Calculated properties

r2SCAN run on orthorhombic Sr2Bi2O5 (Pnma) finished: electron Frohlich coupling = 2.14, electron polaron binding = 108 meV, electron polaron mass = 1.0 m_e, hole Frohlich coupling = 3.64, hole polaron binding = 188 meV, mean longitudinal polar phonon = 49 meV
r²SCAN + spin-orbit coupling run on tetragonal BaSrCu2Se2F2 (P4mm) finished: undoped Seebeck coefficient with scattering by density of states (900 K) = -948 μV/K
r2SCAN run on orthorhombic ZrMnNi (Amm2) finished: formation energy = -0.30 eV per atom
MACE-MPA-0 (machine-learned potential) run on orthorhombic Ba3VO6 (Cmc21) (remark: doubtful: the cell is unstable against strain in DFT) finished: shear modulus (Hill average) = 16.07 GPa, Young's modulus (Hill average) = 43.58 GPa, Poisson's ratio (Hill average) = 0.356
HSE06 run on hexagonal Si3N4 (P63/m), diffusion of interstitial tin, β-phase, 2+ charge state finished: migration barrier (along [0 0 1]) = 0.09 eV
r²SCAN + spin-orbit coupling run on TlFeBr4 (Pnna) finished: magnetic anisotropy constant = 0.023 MJ/m³, magnetic anisotropy energy = 0.028 meV per magnetic atom
LAK run on monoclinic Be2Ge2P3Sb (C2) finished: mean electron effective mass = 0.36 electron masses
r²SCAN+rVV10 run on monoclinic Pb2HgO2Br2 (C2/m) finished: field gradient Vzz (Pb) = 25.1 ×10²¹ V/m², field gradient's asymmetry (Pb) = 0.98, field gradient Vzz (O) = 7.65 ×10²¹ V/m², field gradient's asymmetry (O) = 0.08, quadrupole coupling size (O) = 4.73 MHz, highest NQR line (O) = 1.42 MHz
rVV10 run on hexagonal MoPtS2Se2 (P-6m2) finished: lowest optical phonon at the zone centre (negative if imaginary) = 20.67 cm⁻¹
r2SCAN run on monoclinic Ag9Cu3Sn4 (Pm) finished: shortest distance from Ag to its first shell of neighbours = 2.748 Å, longest distance from Ag to its first shell of neighbours = 3.185 Å
r2SCAN run on tetragonal YZrCu4Si4 (P4/mmm) finished: resistivity times mean free path along worst axis = 21.1 ×10⁻¹⁶ Ω m²
r2SCAN run on orthorhombic Bi2S3 finished: lattice constant a = 11.643 Å, lattice constant b = 4.004 Å [experiment: a = 11.322 Å (powder X-ray diffraction, on the paper's own axes)]
r2SCAN run on tetragonal CuMg30ZnO32 (P4/mmm) finished: volume = 9.3 Å³ per atom
r²SCAN+U run on triclinic Fe3(AsO3)(AsO4)2 (P1) finished: largest atomic moment = 3.83 μB, magnetisation = 0.00 T, lead of parallel spins over the best other order = -30.8 meV per magnetic atom
PBEsol run on CsRbAu2Br2F4 (Cm) finished: lowest optical phonon at the zone centre (negative if imaginary) = 24.03 cm⁻¹
r2SCAN run on LaHg2Al (Fm-3m) finished: computed band gap = 0.00 eV
r2SCAN run on orthorhombic KCu(CO3)F (Pmc21), temperature: 300 K finished: lattice thermal conductivity (a) = 2.4 W/(m K), lattice thermal conductivity (b) = 1.1 W/(m K), lattice thermal conductivity (c) = 1.7 W/(m K)
r2SCAN run on monoclinic Sr2LuRhO6 (P21/c) finished: mean Bader charge (Sr) = 1.63 e, mean Bader charge (Lu) = 2.16 e, mean Bader charge (Rh) = 1.85 e, mean Bader charge (O) = -1.21 e
N12-SX run on Sn7STe6 (C2/m) finished: computed smallest direct gap = 0.239 eV
HSE06 run on hexagonal Mn2Co2SiGe (P-6m2), SL with (m, n) = (1, 1) finished: net magnetic moment = 1.47 μB per atom
r2SCAN run on rhombohedral Mo2Mn3Si (R-3m) finished: density of states within about 0.2 eV of the Fermi level = 0.684 states/eV per atom, spin polarisation near the Fermi level = 58.29 %, largest spin moment on one atom = 1.862 μB
r2SCAN run on monoclinic PdAuZn4 (C2/m) finished: states at the Fermi level per eV per atom of its element (Pd 4d) = 0.15, states at the Fermi level per eV per atom of its element (Au 5d) = 0.054, states at the Fermi level per eV per atom of its element (Zn 3d) = 0.006
r2SCAN run on Cu2ZnSiTe3S (Cm) finished: electron Frohlich coupling = 0.205, electron polaron binding = 5.7 meV, electron polaron mass = 0.26 m_e, hole Frohlich coupling = 0.277, hole polaron binding = 7.6 meV, hole polaron mass = 0.35 m_e
r²SCAN+rVV10 run on cubic platinum(111) grown on trigonal platinum ditelluride (0001) finished: work of separation = 1.89 J/m², shortest distance across = 2.53 Å, contact potential = 1.30 eV
r2SCAN run on tetragonal TbBi2O4Cl (P4/mmm), temperature: 300 K finished: lattice thermal conductivity = 6.8 W/(m K), isotopically pure lattice thermal conductivity = 6.8 W/(m K), lattice thermal conductivity in 100 nm grains = 5.0 W/(m K), lattice thermal diffusivity = 3.2 mm²/s, isochoric heat capacity = 2.10 MJ/(m³ K), heat capacity weighted anharmonic linewidth percent of frequency = 2.7
r2SCAN run on tetragonal Li2MnPt9 (P4/mmm) finished: bulk modulus = 208 GPa
SevenNet-l3i5 (machine-learned potential) run on orthorhombic Ti3VC3N (Amm2) finished: lowest optical phonon at the zone centre (negative if imaginary) = 145.9 cm⁻¹
r2SCAN run on tetragonal Ta5Sb4 (I4/m) finished: phonon energy below which half of the resistivity at 77 K lies = 11 meV
r²SCAN+rVV10 run on K2ThPuSe4 (P2/m) finished: volume = 30.3 Å³ per atom
r2SCAN run on rhombohedral MgAu4ZnAl2 (R-3m) finished: states at Fermi level with spin-orbit coupling = 0.24 per eV per atom
r2SCAN run on hexagonal IrGe (P63/mmc) finished: field gradient Vzz (Ge) = 2.57 ×10²¹ V/m², field gradient's asymmetry (Ge) = 0.00, quadrupole coupling size (Ge) = 12.2 MHz, highest NQR line (Ge) = 2.03 MHz
r²SCAN+rVV10 run on monoclinic CN3SO2F3 (P21/c) finished: electrons per atom (filled shells, C 2p) = 1.4, band centre from the valence band top (filled shells, C 2p) = -7.55 eV, electrons per atom (filled shells, N 2p) = 3.0, band centre from the valence band top (filled shells, N 2p) = -3.94 eV, electrons per atom (filled shells, S 3p) = 1.7, band centre from the valence band top (filled shells, S 3p) = -6.22 eV